{"compound": "MgAl2O4", "space_group": "I-42d", "method": "r2SCAN", "computed Eg^dir [eV]": 4.16}
{"compound": "silver aluminium sulfide", "space_group": "P-4m2, tetragonal", "system": "at a pressure of 1 GPa", "method": "r2SCAN", "a-axis lattice constant [angstrom]": 3.711, "c-axis length [angstrom]": 6.070, "volumetric mass density [g/cm³]": 3.952, "average nearest-neighbor distance [angstrom]": 2.334, "minimum first-shell coordination distance d_min of S [angstrom]": 2.265, "maximum first-shell bond length around sulfur [angstrom]": 2.541, "lab value": "AgAlS2 (chalcopyrite, I-42d) at ambient pressure: density = 3.94 g/cm³"}
{"compound": "YP5O14", "space_group": "C2/c", "system": "S on O's site, site 8f at 0.08 0.07 0.09", "method": "r2SCAN with HSE06 band edges", "remark": "further charges may be stable", "no-phonon line energy for electron trapping by the defect in charge state +1 [eV]": 5.77, "reorganisation energy λ for electron capture by a centre of charge +1 [eV]": 1.43, "mean phonon energy ħω for electron capture at q = +1 [meV]": 74, "Huang–Rhys factor (lower bound) for electron capture in the +1 charge state": 19.4, "classical activation energy for non-radiative electron capture by a centre of charge +1 [eV]": 3.29, "peak emission energy Eem for electron capture at charge +1 (if radiative) [eV]": 4.34}
{"compound": "In6GaSn2", "space_group": "C2/m, monoclinic", "method": "r2SCAN", "computed band gap with SOC [eV]": 0.00}
{"compound": "low clinoenstatite magnesium metasilicate", "method": "r2SCAN", "C46 [GPa]": -11.5}
{"compound": "Ti5Co7", "space_group": "P-3m1, trigonal", "method": "r2SCAN", "heat of formation [eV/atom]": -0.21}
{"compound": "ScGaAl6", "space_group": "Cmmm, orthorhombic", "method": "r2SCAN", "worst-axis ρ0λ [×10⁻¹⁶ Ω m²]": 12.1}
{"compound": "Nb2Ni2Ru", "space_group": "P4/mbm, tetragonal", "method": "r2SCAN", "remark": "metallic, and in good metals electrons carry most of the heat", "Pugh's ratio B/G": 2.71, "longitudinal elastic wave velocity (vl) [km s⁻¹]": 6.09, "transverse speed of sound [km s⁻¹]": 3.03, "average sound speed v_avg [km s⁻¹]": 3.40, "θ_Debye [K]": 419, "lower limit of lattice thermal conductivity [W/mK]": 1.2}
{"compound": "C10H10FeN12O2", "space_group": "P2_1/c, monoclinic", "method": "r2SCAN+rVV10", "mean Fe Bader volume [Å^3]": 8.3, "mean C Bader volume [Å^3]": 8.8, "mean O Bader volume [Å^3]": 16.4, "mean N Bader volume [Å^3]": 13.0, "mean H Bader volume [Å^3]": 4.1}
{"compound": "CoIrCuGe", "space_group": "F-43m, cubic", "method": "r2SCAN", "nearest-neighbour Co–Ge distance [angstrom]": 2.54, "nearest-neighbour Ir–Cu distance [angstrom]": 2.54}
{"compound": "Mo2GaC MAX phase", "space_group": "P63/mmc", "method": "TM", "electronic density of states near the Fermi level (within about 0.2 eV) [states/eV per atom]": 0.567}
{"compound": "Ta2Co3Rh3", "space_group": "Pmmm, orthorhombic", "method": "r2SCAN+SOC", "spin magnetisation [T]": 0.37}
{"compound": "LiHgCd3InTe2Se4", "space_group": "P-42_1m, tetragonal", "method": "r2SCAN", "mean atomic volume [A^3/atom]": 30.2}
{"compound": "LuVO3", "space_group": "Pnma, orthorhombic", "method": "PBEsol+DMFT at 600 K", "proportion of states on the magnetic ions at the poorer edge of the DMFT band gap, defined as 0 if the gap is absent or set by a broad band [%]": 84}
{"compound": "CaAgSb", "space_group": "Pnma, orthorhombic", "method": "r2SCAN", "antimony electric field gradient (Vzz) [×10²¹ V/m²]": 15.7, "ηQ(Sb)": 0.62, "Sb quadrupolar coupling magnitude [MHz]": 207, "maximum antimony nuclear quadrupole resonance (NQR) frequency [MHz]": 58.2}
{"compound": "Bi2GeSe4", "space_group": "R-3m", "system": "(0001) surface, ending in Se over Bi, from the bulk band edges", "method": "HSE06", "surface electron affinity χ [eV]": 4.82}
{"compound": "NiRh4ZnAl2", "space_group": "P4/mmm, tetragonal", "method": "r2SCAN", "reflectivity at 450 nm [%]": 55, "reflectivity at 550 nm [%]": 58, "reflectivity at 633 nm [%]": 59, "reflectivity at 650 nm [%]": 59}
{"compound": "Ca2YW2O8(AsO4)", "space_group": "I4_1/a, tetragonal", "method": "r2SCAN+rVV10", "mean atomic volume [A^3/atom]": 12.3, "lab value": "volume = 12.41 Å³/atom (293 K, diffraction)"}
{"compound": "Cu3Cd6In3Sn2S14", "space_group": "P1, triclinic", "method": "r2SCAN+rVV10", "exfoliation energy per unit area [meV/Å²]": 35.3}
{"compound": "LaRhGe2", "space_group": "Cmcm, orthorhombic", "method": "r2SCAN", "Δa/a0 in percent at a ΔV/V0 of 1%": 0.42, "Δb/b (%) per 1% ΔV/V": 0.23, "percent change in lattice parameter c per 1% change in volume": 0.35}
{"compound": "CuC4N2H4Cl2", "space_group": "C2/m, monoclinic", "method": "r2SCAN+rVV10", "G [GPa]": 15.0, "Young's modulus of elasticity [GPa]": 38.3, "Poisson coefficient": 0.27, "volumetric mass density [g/cm³]": 2.44, "bulk modulus under hydrostatic loading [GPa]": 21.9, "universal anisotropy": 4.1}
{"compound": "PtGeS", "space_group": "Pca2_1, orthorhombic", "method": "r2SCAN", "powder SHG coefficient [pm/V]": 27.8, "max. d_SHG (all polarizations parallel) [pm/V]": 60.1, "Miller's ratio [pm/V]": 0.009}
{"compound": "NbNi5", "space_group": "F-43m, cubic", "method": "r2SCAN", "unscreened free-electron (Drude) plasma energy [eV]": 3.10, "energy of the lowest-lying plasmon [eV]": 9.68, "localised surface plasmon Q factor (−ε1/ε2) for 633 nm light": 0.32, "solar-weighted absorptance of an optically thick sample [%]": 33, "daylight transmission at 10 nm thickness [%]": 16, "⟨ε2^inter⟩ (800–2500 nm)": 76}
{"compound": "gupeiite (triiron silicide)", "method": "r2SCAN", "in-plane strain for the best match to the Si(111) substrate without symmetry breaking [%]": 3.1, "MCIA on the silicon (111) substrate for mismatch up to 2% [Å²]": 167, "epitaxial strain on Si(111) (best simple symmetry-preserving lattice match) [%]": 3.1, "misfit strain for the best simple lattice match to Si(111) [%]": 3.1}
{"compound": "InNb3O9", "space_group": "P2_1, monoclinic", "method": "r2SCAN", "volumetric mass density [g/cm³]": 5.66, "E_compound − E_competing phases [meV atom⁻¹]": 58, "cohesive energy of the solid [eV/atom]": 6.29}
{"compound": "ZnPdF6", "space_group": "R-3, rhombohedral", "method": "r2SCAN", "splitting of the top two valence bands [eV]": 0.20}
{"compound": "CaLaNiAu", "space_group": "Amm2, orthorhombic", "method": "r2SCAN", "mean Ca Bader volume [Å^3]": 14.6, "mean La Bader volume [Å^3]": 25.1, "mean Ni Bader volume [Å^3]": 24.7, "mean Au Bader volume [Å^3]": 32.8}
{"compound": "SnVO4", "space_group": "Cmmm", "method": "r2SCAN+U", "net magnetization [μB/atom]": 0.17}
{"compound": "CsTi2Cl7", "space_group": "P21/m", "method": "r2SCAN+U+rVV10", "vibrational free energy at 50 K [meV atom⁻¹]": 32, "vibrational free energy at 100 K [meV atom⁻¹]": 27, "vibrational free energy at 200 K [meV atom⁻¹]": 5, "vibrational free energy at 298 K [meV atom⁻¹]": -26, "vibrational free energy at 600 K [meV atom⁻¹]": -166, "vibrational free energy at 1000 K [meV atom⁻¹]": -410}
{"compound": "Y2CuZn16", "space_group": "R3m", "method": "r2SCAN", "interband imaginary permittivity ε″ at 3 eV": 21, "interband imaginary permittivity ε″ at 5 eV": 6.0}
{"compound": "Mo2SeTe3", "space_group": "Cm, monoclinic", "system": "freestanding sheet, 1-layer", "method": "LDA", "remark": "doubtful", "surface electron affinity χ [eV]": 4.25}
{"compound": "CaLaMnTiO6", "space_group": "Pc, monoclinic", "method": "r2SCAN+U", "separation of the two highest valence bands in the VBM spin channel [eV]": 0.00}